Calculated properties

compound	symmetry	method	bulk modulus K [GPa]	experimental value
scandium fluoride	P3̄1c	DFT (r2SCAN)	30	ScF3 (Pm-3m): bulk modulus 60 GPa (powder, high-pressure diffraction in silicone oil)